Calculations on Sr3Y2UP6 in C2/m with r2SCAN+rVV10 yield a first-neighbor distance r(U–P) of 2.69 Å, a first-neighbor distance r(Y–P) of 2.85 Å and a first-neighbor distance r(Sr–P) of 3.03 Å.
Calculations on holes in CaGaAlSe4 in P4/nbm with r2SCAN+SOC yield a peak thermoelectric power factor per relaxation time at 300 K of 15 ×10¹⁰ W/(m K² s), a peak thermoelectric power factor per relaxation time at 600 K of 31 ×10¹⁰ W/(m K² s) and a peak thermoelectric power factor per relaxation time at 900 K of 43 ×10¹⁰ W/(m K² s).
With DFT-r2SCAN, we obtain for Ce3PuN6 in P-1 a magnitude of the spin contribution to the plutonium magnetic moment in the presence of SOC of 1.87 μB and a net spin magnetisation including spin-orbit coupling of 1.86 μB per formula unit.
With DFT-r2SCAN, we obtain for the 193Ir Mössbauer spectrum of HfZrIr in Pnma an Ir isomer shift relative to Ir metal of 2.40 mm/s.
Calculations on IrMnSrAs2 in F222 with DFT-HSE06 (remark: doubtful: it relaxed to a cell whose proportions differ from the given one's by over 8%) yield a formation energy from the elements of -0.71 eV per atom.
With DFT-r2SCAN, we obtain for CaTi2O4-type Al2MgO4 a pressure coefficient of the highest-frequency mode of 4.6 cm-1/GPa, a mode Grüneisen parameter γ(ω_max) of 1.24, a lowest Grüneisen parameter among modes from 50 cm-1 upward of 0.89 and an elastic bulk modulus of 218 GPa. In the lab, it shows a bulk modulus of 219 GPa (powder, synchrotron X-ray diffraction in a diamond anvil cell).
Calculations on BiGaIn in P2_1/m with r2SCAN+rVV10 yield an In 5s orbital occupancy per atom of 1.3, a normalized first moment of the occupied In 5s projected density of states about E_F of -4.86 eV, an In 5p orbital occupancy per atom of 1.7, a Ga 4s orbital occupancy per atom of 1.3, a normalized first moment of the occupied Ga 4s projected density of states about E_F of -5.67 eV and a Ga 4p orbital occupancy per atom of 1.9.
Calculations on AsSe in P6_3/mmc (at a pressure of 4.5 GPa) with rev-vdW-DF2 yield a V/N of 24.6 Å³/atom. When AsSe (P21/c) at ambient pressure is measured, the volume is 26.63 Å³/atom (diffraction).
With MS-PBEl, we obtain for Mg2Y2LuIn in P-3m1 an electronic DOS in a window of about ±0.4 eV centered on the Fermi energy of 0.730 states/eV per atom and an energy of mixing ΔE_mix (reference states: Mg2Y3In and Mg2Lu3In, both in space group P-3m1) of -2.699 meV per atom.
Calculations on BaNb2Xe5F22 in Fmmm with DFT-r2SCAN yield a m_e* along c of 1.4 mₑ, an electron effective mass along b of 1.4 mₑ and a m_e*[100] of 2.5 mₑ.
With r2SCAN+U, we obtain for quadruple perovskite Mn4Cu3CaO12 in Im-3 a vibrational free energy F_vib at T = 50 K of 71 meV per atom, a vibrational free energy F_vib at T = 100 K of 71 meV per atom, a vibrational free energy F_vib at T = 200 K of 64 meV per atom, a vibrational free energy F_vib at T = 298 K of 51 meV per atom, a vibrational free energy F_vib at T = 600 K of -24 meV per atom and a vibrational free energy F_vib at T = 1000 K of -179 meV per atom.
With DFT-r2SCAN, we obtain for PtEuAs(0 0 1) in I4_1md (terminated by half a layer of Pt over Eu) a vacuum work function of 3.57 eV.
Calculations on Zr4BaS8 in R-3m with r2SCAN+rVV10 yield a mean atoms-in-molecules (AIM) charge on Ba of 1.55 e, a mean atoms-in-molecules (AIM) charge on Zr of 2.07 e and a mean atoms-in-molecules (AIM) charge on S of -1.23 e.
Calculations on PdMnP in P-62m with DFT-r2SCAN yield a plasma energy of 1.88 eV, a root-mean-square Fermi velocity of 2.16 ×10⁵ m/s, a bulk resistivity × electron mean free path of 32.6 ×10⁻¹⁶ Ω m², a plasma frequency along the direction where it is lowest of 1.61 eV, a plasma frequency along the direction where it is highest of 2.32 eV and a resistivity scaling figure of merit ρλ for the best axis of 22.6 ×10⁻¹⁶ Ω m².
With r2SCAN+rVV10, we obtain for InSbTe3 in Pnma a stiffness matrix element C44 of 11.2 GPa, a stiffness matrix element C55 of 4.5 GPa and a stiffness matrix element C66 of 17.5 GPa.
Calculations on As2Se2S in C2/m with r2SCAN and r2SCAN+rVV10 yield an electronic contribution to the dielectric constant of 13.9, an ionic permittivity of 30.1, a refraction index of 3.73, a birefringence δ of 1.382, a reflectivity below the band gap of 0.333 and an electronic polarizability of 23.0 Å³ per formula unit. Experiment gives As2Se2S (amorphous) a refractive index of 2.7 (at 1550 nm).
With DFT-PBEsol, we obtain for CsCr5Se8 in C2/m (at 1 GPa) a total magnetic moment per atom of 1.07 μB per atom.
With DFT-HSE06, we obtain for the N-Mg pair (N_{O}–Mg_{Zr}) in monoclinic ZrO2 in P2_1/c an association energy (energy released on pairing) for Mg_{Zr} (q = -2) + N_{O} (q = +4) ⇌ (Mg_{Zr}-N_{O}) (q = +2) of 3.08 eV, an association energy (energy released on pairing) for Mg_{Zr} (q = -2) + N_{O} (q = +2) ⇌ (Mg_{Zr}-N_{O}) (q = 0) of 1.52 eV and an association energy (energy released on pairing) for Mg_{Zr} (q = -2) + N_{O} (q = -1) ⇌ (Mg_{Zr}-N_{O}) (q = -3) of -0.61 eV.
Calculations on Pt3Sb2 in Ibam with DFT-r2SCAN yield a Pt 5d PDOS at E_F (states/eV/Pt atom) of 0.19, a Sb 5s PDOS at E_F (states/eV/Sb atom) of 0.043 and a Sb 5p PDOS at E_F (states/eV/Sb atom) of 0.23.
With r2SCAN+rVV10 with HSE06 band edges, we obtain for H vacancy in NaBr·2H2O in P21/c (site 4e at 0.37 0.51 0.24, in the growth that favours it most) a formation energy in the +1 charge state with the Fermi level at the valence band maximum of 0.62 eV, a formation energy in the 0 charge state with the Fermi level at the valence band maximum of 1.97 eV and a formation energy in the -1 charge state with the Fermi level at the valence band maximum of 4.01 eV.
With PET-OMat-S (machine-learned potential), we obtain for Cu2IrNi4 in C2/m (remark: without LO-TO splitting) a highest-frequency Γ mode without LO–TO splitting of 270 cm^-1.
Calculations on cubic antiperovskite BiCa3N(1 1 0) (terminated by half a layer of Ca over CaBiN, from the bulk band edges) with DFT-r2SCAN yield a valence band maximum below the vacuum level of 1.83 eV.
With r2SCAN+rVV10, we obtain for C14H12F12I2N2 in P-1 a m*_h,b of 3.3 mₑ.
With r2SCAN+rVV10, we obtain for WO2I2 in P4/mmm a calculated band-gap energy (incl. SOC) of 0.00 eV.